Simulation summary

Q: What does r²SCAN give for scheelite-type NaBiW2O8 (I-4, No. 82)?
A: The energy of formation is -2.16 eV/atom.

Q: What does r²SCAN give for wolframite-type MnMoO4?
A: The net moment is 0.00 μB/atom.

Task: estimate the r²SCAN result for KLaIrH5 (P4/nmm, No. 129).
Answer: density 5.31 g/cm³, energy above competing phases -14 meV/atom and cohesive energy 3.55 eV/atom

Q: What does r2SCAN with the coupling to phonons give for SrRh2BP (P4/nmm)?
A: The Sommerfeld coefficient γ in r2SCAN is 8.09 mJ/(mol K²).

Task: estimate the HSE06 result for Ag3CuI3Br (R3m, No. 160).
Answer: calculated band gap 2.32 eV

Measurements on Ge2Sb2Te5 (P-3m1) find a density of 6.35 g/cm³ (trigonal, single crystal, X-ray density).
Task: estimate the r2SCAN+D4 result for trigonal Ge2Sb2Te5.
Answer: density 6.17 g/cm³ and states at Fermi level 0.05 per eV per atom

Q: What does r2SCAN+rVV10 give for Ba2CuO2At (Pmmn, No. 59)?
A: The net moment is 0.00 μB/atom.

Task: estimate the r²SCAN result for Y9Co2Zn8 (Cmmm).
Answer: largest atomic moment 1.15 μB, magnetisation 0.02 T, size of the spin polarisation at Fermi level 1 % and lead of parallel spins over the best other order 0.0 meV per magnetic atom

Task: estimate the r2SCAN+rVV10 result for ScCuSn (P6_3mc, No. 186).
Answer: net moment 0.00 μB/atom

Q: What does r²SCAN give for SiGe (P3m1, No. 156)?
A: The mean electron mass is 0.28 m_e.

Q: What does PET-OMAD-S (machine-learned potential) give for defect chalcopyrite HgGa2Te4 (I-4) (remark: without LO-TO splitting)?
A: The top optical phonon is 216 cm-1.

Task: estimate the r2SCAN+rVV10 result for YB2C2 (P4/mbm, No. 127).
Answer: net moment 0.00 μB/atom

Task: estimate the PBE result for K2NiF4-type K2MgF4.
Answer: calculated smallest direct gap 6.577 eV

Task: estimate the r²SCAN result for ScIr2Si2 (I4/mmm).
Answer: calculated band gap 0.00 eV

Q: What does PBE give for Hf3Ge2B4 (Cmmm, No. 65) (treated as non-magnetic)?
A: The volume is 13.6 Å³/atom.

Task: estimate the r²SCAN result for Sc2CoCuSn2 (P3m1).
Answer: largest atomic moment 1.53 μB, magnetisation 0.00 T, size of the spin polarisation at Fermi level 0.0 % and lead of parallel spins over the best other order -77 meV per magnetic atom

Task: estimate the vdW-DF result for WC-type MoP.
Answer: resistivity times mean free path, ρλ (in the basal plane) 13.58 10⁻¹⁶ Ω m² and resistivity times mean free path, ρλ (along c) 9.432 10⁻¹⁶ Ω m²

Task: estimate the r2SCAN, of the electrons alone, at long wavelengths result for Na2PtTe2 (Immm, No. 71).
Answer: birefringence 1.259 and refractive index 2.853

As measured, LiSi2N3 (Cmc21) has an optical gap of 6.4 eV (the energy of exciton creation, at an unstated temperature, by diffuse reflectance).
Task: estimate the DD-RSH-CAM result for LiSi2N3 (Cmc2_1, No. 36).
Answer: calculated band gap 7.66 eV

Task: estimate the r²SCAN result for Sr3Ir2O9 (Cm, No. 8).
Answer: energy of formation -1.89 eV/atom

Q: What does r2SCAN+U give for Na2FeO4 (Cmcm, No. 63)?
A: The largest atomic moment is 1.40 μB, the magnetisation is 0.00 T and the lead of parallel spins over the best other order is -3 meV per magnetic atom.

Task: estimate the r²SCAN result for RuIr (P4/mmm).
Answer: volume 13.9 Å³/atom

As measured, unstrained ZnO (P63mc) has a hole mass of 0.59 m_e (overall value).
Task: estimate the PBEsol result for ZnO (biaxial ε∥ = +2.4%, (0001) plane).
Answer: hole mass (harmonic mean over directions) 0.379 m_e, energy relative to the unstrained cell 8.727 meV/atom and mean in-plane stress, positive in tension 4.931 GPa

Task: estimate the optB88-vdW result for GeSc4Te7 (P-3m1, No. 164).
Answer: hole mass (harmonic mean over directions) 0.367 m_e, shear modulus (Hill average) 24.21 GPa, Young's modulus (Hill average) 60.85 GPa, elastic constant C11 81.29 GPa and elastic constant C12 22.57 GPa

Q: What does r²SCAN give for Lu4O5S (P2_1/m, No. 11)?
A: The net moment is 0.00 μB/atom.

Task: estimate the r²SCAN result for LiAlC (Pnma).
Answer: density 2.54 g/cm³, energy above competing phases -60 meV/atom and cohesive energy 4.49 eV/atom

Measurements on NaI (Fm-3m) find a Poisson's ratio of 0.28 (single crystal, 300 K, isotropic average of handbook single-crystal elastic constants), a longitudinal speed of sound of 2.72 km/s (298 K), a transverse speed of sound of 1.518 km/s (NaCl structure, polycrystal, derived from elastic constants and density, VRH average) and a Debye temperature of 164 K (cubic, single crystal).
Task: estimate the LDA result for NaI (Fm-3m).
Answer: Poisson's ratio (Hill average) 0.280, longitudinal speed of sound in a polycrystal 2.950 km/s, transverse speed of sound in a polycrystal 1.631 km/s and elastic Debye temperature 172.6 K

Task: estimate the r²SCAN result for NaLi2(NO3)3 (C2/c, No. 15).
Answer: energy of formation -1.01 eV/atom

Task: estimate the r2SCAN+rVV10 result for BaFe2Te3 (Amm2, No. 38).
Answer: energy of formation -0.74 eV/atom

Task: estimate the PBEsol with the coupling to phonons result for Y3Ge5 (P-62m, No. 189).
Answer: Sommerfeld coefficient γ 11.72 mJ/(mol K²)

Task: estimate the r²SCAN result for CaGaSi (P-6m2, No. 187) (metal: Ca).
Answer: reduction limit against Ca 0.57 V, capacity for Ca of the first step of reduction 97 mAh/g, oxidation limit against Ca 0.65 V and capacity for Ca of the first step of oxidation 97 mAh/g

Task: estimate the r²SCAN result for Sr3Sc2O5Cl2 (I4/mmm, No. 139).
Answer: electronic permittivity by r2SCAN 3.62